At the WC level, BaTiAs2S8 [P-3, trigonal] shows a theoretical E_gap of 0.59 eV.

According to r²SCAN0, Na3LaCl6 [R3, rhombohedral] has a theoretical E_gap of 7.90 eV.

At the PBEsol+D3(BJ) level, K3Cu3P2 [R-3m, rhombohedral] (at 1 GPa) shows a theoretical E_gap of 1.21 eV.

At the GGA-PBEsol level, In3NbTe2 [I4/mmm] shows a theoretical E_gap of 0.00 eV.

At the HSE06 level, Rb2U3TaO12 [C2/m, monoclinic] shows a theoretical E_gap of 2.86 eV.

According to GAM, In3GaSe3S [R3m, rhombohedral] (at 3 GPa) has a theoretical E_gap of 0.75 eV.

According to GLLB-SC, HfTeH2 [R3m, rhombohedral] has a theoretical E_gap of 0.88 eV.

According to LAK, PbWO4 [I4_1/amd, tetragonal] has a theoretical E_gap of 4.11 eV. As measured, PbWO4 (I41/a) has an optical gap of 4.2 eV (room-temperature reflectance maximum).

According to HSE06, KLiCeS3 [P2_1/m, monoclinic] has a theoretical E_gap of 2.24 eV.

At the SG4 level, Sc4AlGa3 [Cm, monoclinic] shows a theoretical E_gap of 0.00 eV.

At the M06-SX level, Co2PtNiN [P4/mmm, tetragonal] (at 10 GPa) shows a theoretical E_gap of 0.00 eV.

According to HSE06, Chevrel phase CeMo6S8 has a theoretical E_gap of 0.00 eV.

According to HSE06, LaLuY2O6 [Pm] has a theoretical E_gap of 5.41 eV.

At the r²SCAN+D4 level, InAl2As3 [Cc] shows a theoretical E_gap of 1.78 eV.

At the r²SCAN level, Al5P4As [I-4m2] shows a theoretical E_gap of 1.83 eV.

According to mBJ, LuAuO [P4/nmm, tetragonal] (on the lattice of LaAuO) has a theoretical E_gap of 0.00 eV.

According to r²SCAN, Fe6Zn2C [P4/mmm, tetragonal] has a theoretical E_gap of 0.00 eV.

At the r²SCAN level, NaBaMn4As4 [Cmmm, orthorhombic] shows a theoretical E_gap of 0.00 eV.

At the r²SCAN level, Hf3GeC2 [P63/mmc] shows a theoretical E_gap of 0.00 eV.

According to r²SCAN, Ca2Pd6As3 [P-62m, hexagonal] has a theoretical E_gap of 0.00 eV.

At the HSE06 level, C3BiH9 [P-1] shows a theoretical E_gap of 4.54 eV.

According to r²SCAN+U, Li2VCl4 [Cmmm, orthorhombic] has a theoretical E_gap of 3.39 eV.

According to HSE06, Cs3La2SmS6 [C2/m, monoclinic] (remark: 4f levels left out) has a theoretical E_gap of 3.22 eV.

At the HISS level, a (010) slab of Nb3MoRu2 (about 13 Å thick ({110} on the underlying cubic axes), with Rh for the outermost Ru) shows a theoretical E_gap of 0.00 eV.

At the HSE06+D3(BJ) level, C18H12P4 [P-1, triclinic] shows a theoretical E_gap of 1.25 eV.

At the TASK level, BaLuTe2F [P4/mmm] shows a theoretical E_gap of 2.05 eV.

At the r²SCAN level, Ba2NBr [R-3m, rhombohedral] shows a theoretical E_gap of 1.31 eV.

At the r²SCAN+U level, Pu2(SO4)3 [C2/c, monoclinic] shows a theoretical E_gap of 2.07 eV.

According to r²SCAN, MgMnCr2Se6 [R3] has a theoretical E_gap of 0.00 eV.

According to HSE06, K4MgW3O12 [P-1, triclinic] has a theoretical E_gap of 6.41 eV.

At the HSE06 level, RbCuThSe3 [Cmcm, orthorhombic] shows a theoretical E_gap of 2.53 eV.

At the r²SCAN+rVV10 level, ZnIn2SnP4 [I-42m] shows a theoretical E_gap of 1.10 eV.